{"compound": "MnNiRhPt", "space_group": "Pmmm", "method": "r²SCAN", "E above hull [meV/atom]": 50, "cohesive energy E_c [eV per atom]": 5.08, "electronic density of states at the Fermi level N(E_F) [per eV per atom]": 0.69, "unrenormalized Sommerfeld coefficient γ_0 [mJ/(mol K²)]": 6.56, "D_calc [g/cc]": 12.74, "formation energy E_f calculated with spin–orbit coupling (SOC) [eV per atom]": -0.326}
{"compound": "YZnF6", "space_group": "Fm-3m", "method": "r²SCAN", "E above hull [meV/atom]": 154, "cohesive energy E_c [eV per atom]": 4.42, "electronic density of states at the Fermi level N(E_F) [per eV per atom]": 0.32, "unrenormalized Sommerfeld coefficient γ_0 [mJ/(mol K²)]": 6.08, "D_calc [g/cc]": 3.28}
{"compound": "MgAg6In5", "space_group": "C2/m", "method": "r²SCAN", "E above hull [meV/atom]": 80, "cohesive energy E_c [eV per atom]": 2.59, "electronic density of states at the Fermi level N(E_F) [per eV per atom]": 0.35, "unrenormalized Sommerfeld coefficient γ_0 [mJ/(mol K²)]": 9.8, "D_calc [g/cc]": 8.54}
{"compound": "Pd2PtCu2Au2", "space_group": "C2/m", "method": "r²SCAN", "E above hull [meV/atom]": 63, "cohesive energy E_c [eV per atom]": 4.16, "electronic density of states at the Fermi level N(E_F) [per eV per atom]": 0.48, "unrenormalized Sommerfeld coefficient γ_0 [mJ/(mol K²)]": 7.91, "D_calc [g/cc]": 14.85, "formation energy E_f calculated with spin–orbit coupling (SOC) [eV per atom]": -0.090}
{"compound": "Fe5Rh4Pt", "space_group": "P4/mmm", "method": "r²SCAN", "E above hull [meV/atom]": 31, "cohesive energy E_c [eV per atom]": 5.30, "electronic density of states at the Fermi level N(E_F) [per eV per atom]": 0.77, "unrenormalized Sommerfeld coefficient γ_0 [mJ/(mol K²)]": 18.2, "D_calc [g/cc]": 10.87, "formation energy E_f calculated with spin–orbit coupling (SOC) [eV per atom]": -0.220}
{"compound": "Y2ScFe9", "space_group": "R-3m", "method": "r²SCAN", "E above hull [meV/atom]": 70, "cohesive energy E_c [eV per atom]": 4.50, "electronic density of states at the Fermi level N(E_F) [per eV per atom]": 0.56, "unrenormalized Sommerfeld coefficient γ_0 [mJ/(mol K²)]": 15.8, "D_calc [g/cc]": 6.55}
{"compound": "SrCa5Mg2", "space_group": "Immm", "method": "r²SCAN", "E above hull [meV/atom]": 81, "cohesive energy E_c [eV per atom]": 1.92, "electronic density of states at the Fermi level N(E_F) [per eV per atom]": 1.07, "unrenormalized Sommerfeld coefficient γ_0 [mJ/(mol K²)]": 20.24, "D_calc [g/cc]": 1.75}
{"compound": "Zr3Cu4Sn4", "space_group": "I-42m", "method": "r²SCAN", "E above hull [meV/atom]": 39, "cohesive energy E_c [eV per atom]": 4.47, "electronic density of states at the Fermi level N(E_F) [per eV per atom]": 0.03, "unrenormalized Sommerfeld coefficient γ_0 [mJ/(mol K²)]": 0.8, "D_calc [g/cc]": 7.16, "formation energy E_f calculated with spin–orbit coupling (SOC) [eV per atom]": -0.317}
{"compound": "RaLaCl4", "space_group": "C2/c", "method": "r2SCAN+rVV10", "E above hull [meV/atom]": 29, "cohesive energy E_c [eV per atom]": 4.61, "electronic density of states at the Fermi level N(E_F) [per eV per atom]": 0.06, "unrenormalized Sommerfeld coefficient γ_0 [mJ/(mol K²)]": 0.84, "D_calc [g/cc]": 4.57, "formation energy E_f calculated with spin–orbit coupling (SOC) [eV per atom]": -2.747}
{"compound": "Pd4AuSe8", "space_group": "F-43m", "method": "r²SCAN", "E above hull [meV/atom]": 49, "cohesive energy E_c [eV per atom]": 3.34, "electronic density of states at the Fermi level N(E_F) [per eV per atom]": 0.45, "unrenormalized Sommerfeld coefficient γ_0 [mJ/(mol K²)]": 13.9, "D_calc [g/cc]": 7.02, "formation energy E_f calculated with spin–orbit coupling (SOC) [eV per atom]": -0.255}
{"compound": "VPd9Cu2", "space_group": "P4/mmm", "method": "r²SCAN", "E above hull [meV/atom]": 25, "cohesive energy E_c [eV per atom]": 4.25, "electronic density of states at the Fermi level N(E_F) [per eV per atom]": 1.05, "unrenormalized Sommerfeld coefficient γ_0 [mJ/(mol K²)]": 29.6, "D_calc [g/cc]": 11.01}
{"compound": "Y2InSn2", "space_group": "P4/mbm", "method": "r²SCAN", "E above hull [meV/atom]": 68, "cohesive energy E_c [eV per atom]": 4.09, "electronic density of states at the Fermi level N(E_F) [per eV per atom]": 0.49, "unrenormalized Sommerfeld coefficient γ_0 [mJ/(mol K²)]": 5.75, "D_calc [g/cc]": 6.53, "formation energy E_f calculated with spin–orbit coupling (SOC) [eV per atom]": -0.658}
{"compound": "Ba4Ag", "space_group": "I4/m", "method": "r²SCAN", "E above hull [meV/atom]": 14, "cohesive energy E_c [eV per atom]": 2.30, "electronic density of states at the Fermi level N(E_F) [per eV per atom]": 0.88, "unrenormalized Sommerfeld coefficient γ_0 [mJ/(mol K²)]": 10.35, "D_calc [g/cc]": 4.20}
{"compound": "V2Ga3Al4", "space_group": "C2/m", "method": "r²SCAN", "E above hull [meV/atom]": 89, "cohesive energy E_c [eV per atom]": 3.77, "electronic density of states at the Fermi level N(E_F) [per eV per atom]": 0.36, "unrenormalized Sommerfeld coefficient γ_0 [mJ/(mol K²)]": 7.56, "D_calc [g/cc]": 5.27}
{"compound": "Sc3Si5", "space_group": "P-62m", "method": "r²SCAN", "E above hull [meV/atom]": 26, "cohesive energy E_c [eV per atom]": 5.05, "electronic density of states at the Fermi level N(E_F) [per eV per atom]": 0.40, "unrenormalized Sommerfeld coefficient γ_0 [mJ/(mol K²)]": 7.52, "D_calc [g/cc]": 3.42}
{"compound": "TaNb2W3Mo6", "space_group": "Immm", "method": "r²SCAN", "E above hull [meV/atom]": 2, "cohesive energy E_c [eV per atom]": 6.66, "electronic density of states at the Fermi level N(E_F) [per eV per atom]": 0.48, "unrenormalized Sommerfeld coefficient γ_0 [mJ/(mol K²)]": 13.6, "D_calc [g/cc]": 12.78, "formation energy E_f calculated with spin–orbit coupling (SOC) [eV per atom]": -0.113}
{"compound": "La2Ge3Si", "space_group": "Imm2", "method": "r²SCAN", "E above hull [meV/atom]": 30, "cohesive energy E_c [eV per atom]": 4.75, "electronic density of states at the Fermi level N(E_F) [per eV per atom]": 0.43, "unrenormalized Sommerfeld coefficient γ_0 [mJ/(mol K²)]": 6.06, "D_calc [g/cc]": 6.15}
{"compound": "YbHgPb", "space_group": "P63/mmc", "method": "r²SCAN", "E above hull [meV/atom]": 111, "cohesive energy E_c [eV per atom]": 2.17, "electronic density of states at the Fermi level N(E_F) [per eV per atom]": 0.74, "unrenormalized Sommerfeld coefficient γ_0 [mJ/(mol K²)]": 5.25, "D_calc [g/cc]": 11.97, "formation energy E_f calculated with spin–orbit coupling (SOC) [eV per atom]": -0.429}
{"compound": "Pd13Pt3", "space_group": "Amm2", "method": "r²SCAN", "E above hull [meV/atom]": 4, "cohesive energy E_c [eV per atom]": 4.41, "electronic density of states at the Fermi level N(E_F) [per eV per atom]": 1.37, "unrenormalized Sommerfeld coefficient γ_0 [mJ/(mol K²)]": 51.8, "D_calc [g/cc]": 13.6, "formation energy E_f calculated with spin–orbit coupling (SOC) [eV per atom]": -0.020}
{"compound": "Pr2Zn17", "space_group": "P63/mmc", "method": "r²SCAN", "E above hull [meV/atom]": 0.0, "electronic density of states at the Fermi level N(E_F) [per eV per atom]": 0.23, "unrenormalized Sommerfeld coefficient γ_0 [mJ/(mol K²)]": 10.5, "D_calc [g/cc]": 7.61}
{"compound": "V5NiIr4", "space_group": "P4/mmm", "method": "r²SCAN", "E above hull [meV/atom]": 88, "cohesive energy E_c [eV per atom]": 6.11, "electronic density of states at the Fermi level N(E_F) [per eV per atom]": 0.88, "unrenormalized Sommerfeld coefficient γ_0 [mJ/(mol K²)]": 20.8, "D_calc [g/cc]": 13.38, "E_coh (SOC) [eV per atom]": 5.79}
{"compound": "BaPt4In", "space_group": "F-43m", "method": "r²SCAN", "E above hull [meV/atom]": 95, "cohesive energy E_c [eV per atom]": 5.13, "electronic density of states at the Fermi level N(E_F) [per eV per atom]": 0.30, "unrenormalized Sommerfeld coefficient γ_0 [mJ/(mol K²)]": 4.26, "D_calc [g/cc]": 14.47, "formation energy E_f calculated with spin–orbit coupling (SOC) [eV per atom]": -0.559}
{"compound": "VNiSi", "space_group": "Pnma", "method": "r²SCAN", "E above hull [meV/atom]": 0.0, "cohesive energy E_c [eV per atom]": 5.28, "electronic density of states at the Fermi level N(E_F) [per eV per atom]": 0.24, "unrenormalized Sommerfeld coefficient γ_0 [mJ/(mol K²)]": 1.71, "D_calc [g/cc]": 6.26}
{"compound": "VMoPd3", "space_group": "C2/m", "method": "r²SCAN", "E above hull [meV/atom]": 100, "cohesive energy E_c [eV per atom]": 4.64, "electronic density of states at the Fermi level N(E_F) [per eV per atom]": 0.81, "unrenormalized Sommerfeld coefficient γ_0 [mJ/(mol K²)]": 9.55, "D_calc [g/cc]": 10.48}
{"compound": "Sc4Ag2ZnAl", "space_group": "R-3m", "method": "r²SCAN", "E above hull [meV/atom]": 10, "cohesive energy E_c [eV per atom]": 3.71, "electronic density of states at the Fermi level N(E_F) [per eV per atom]": 0.69, "unrenormalized Sommerfeld coefficient γ_0 [mJ/(mol K²)]": 13.04, "D_calc [g/cc]": 5.17}
{"compound": "Ba4LaZr3O12", "space_group": "Im-3m", "method": "r²SCAN", "E above hull [meV/atom]": 102, "cohesive energy E_c [eV per atom]": 6.52, "electronic density of states at the Fermi level N(E_F) [per eV per atom]": 0.23, "unrenormalized Sommerfeld coefficient γ_0 [mJ/(mol K²)]": 10.6, "D_calc [g/cc]": 6.00}
{"compound": "Zr3RhCu2", "space_group": "P4/mmm", "method": "r²SCAN", "E above hull [meV/atom]": 64, "cohesive energy E_c [eV per atom]": 5.40, "electronic density of states at the Fermi level N(E_F) [per eV per atom]": 0.77, "unrenormalized Sommerfeld coefficient γ_0 [mJ/(mol K²)]": 10.86, "D_calc [g/cc]": 8.01}
{"compound": "W2Fe3Ir4", "space_group": "C2/m", "method": "r²SCAN", "E above hull [meV/atom]": 102, "cohesive energy E_c [eV per atom]": 6.65, "electronic density of states at the Fermi level N(E_F) [per eV per atom]": 0.64, "unrenormalized Sommerfeld coefficient γ_0 [mJ/(mol K²)]": 13.50, "D_calc [g/cc]": 17.35, "formation energy E_f calculated with spin–orbit coupling (SOC) [eV per atom]": -0.157}
{"compound": "Sn4As3", "space_group": "R-3m", "method": "r2SCAN+rVV10", "E above hull [meV/atom]": 0.0, "cohesive energy E_c [eV per atom]": 3.38, "electronic density of states at the Fermi level N(E_F) [per eV per atom]": 0.26, "unrenormalized Sommerfeld coefficient γ_0 [mJ/(mol K²)]": 4.20, "D_calc [g/cc]": 6.66, "formation energy E_f calculated with spin–orbit coupling (SOC) [eV per atom]": -0.081, "observed": "Sommerfeld coefficient 6.657 mJ/(mol K²) (in a structure assigned to a non-centrosymmetric group, from 0.37 to 2 K, by heat capacity, on a single crystal)"}
{"compound": "La3IrSi3", "space_group": "C2/m", "method": "r²SCAN", "E above hull [meV/atom]": 49, "cohesive energy E_c [eV per atom]": 5.59, "electronic density of states at the Fermi level N(E_F) [per eV per atom]": 0.60, "unrenormalized Sommerfeld coefficient γ_0 [mJ/(mol K²)]": 9.87, "D_calc [g/cc]": 6.90, "formation energy E_f calculated with spin–orbit coupling (SOC) [eV per atom]": -0.885}
{"compound": "LiV2O4", "space_group": "R-3m", "method": "r2SCAN+U", "E above hull [meV/atom]": 25, "electronic density of states at the Fermi level N(E_F) [per eV per atom]": 0.07, "unrenormalized Sommerfeld coefficient γ_0 [mJ/(mol K²)]": 1.19, "D_calc [g/cc]": 4.11, "observed": "LiV2O4 (spinel, Fd-3m): Sommerfeld coefficient 420 mJ/(mol K²)"}
{"compound": "BiGaAsO6", "space_group": "P-31c", "method": "r²SCAN", "E above hull [meV/atom]": 91, "cohesive energy E_c [eV per atom]": 4.23, "electronic density of states at the Fermi level N(E_F) [per eV per atom]": 0.22, "unrenormalized Sommerfeld coefficient γ_0 [mJ/(mol K²)]": 4.68, "D_calc [g/cc]": 7.27, "formation energy E_f calculated with spin–orbit coupling (SOC) [eV per atom]": -1.385}